DFT results

Q: What does r2SCAN+rVV10 give for tetragonal Ba₂SnO₄(001) with a L12 NbIr₃(100) overlayer (remark: this method failed a lab check: work of separation)?
A: The ideal work of separation is 1.32 J m-2.

Task: estimate the r2SCAN + SOC result for MgPt₃O₆ (space group Cmmm) (remark: The undoped crystal's own electrons and holes change the coefficient by 10 μV/K or more up to 10¹⁹ per cm³ at 600 K and up to 10²⁰ at 900 K, and the second set's often at heavier doping and lower temperature too. Those values hang on the gap, and on giving electrons and holes the same relaxation time. r2SCAN usually makes a gap too narrow. HSE06 gives these bands a gap of 1.21 eV).
Answer: S_a (undoped, 300 K) -953 μV/K, S_a (undoped, 600 K) -577 μV/K, S_a (undoped, 900 K) -455 μV/K, intrinsic S_bb(300 K) -922 μV/K, intrinsic S_bb(600 K) -576 μV/K and intrinsic S_bb(900 K) -455 μV/K

Q: What does LDA give for ZrSi2 (space group Cmcm)?
A: The atomic volume is 16.1 Å3/atom.
In the lab, it shows a volume of 16.71 Å³/atom (diffraction).

Q: What does GGA-PBEsol give for IrPtSi₂ (space group Pmc2₁) (1 + 1 superlattice)?
A: The atomic volume is 14.5 Å3/atom.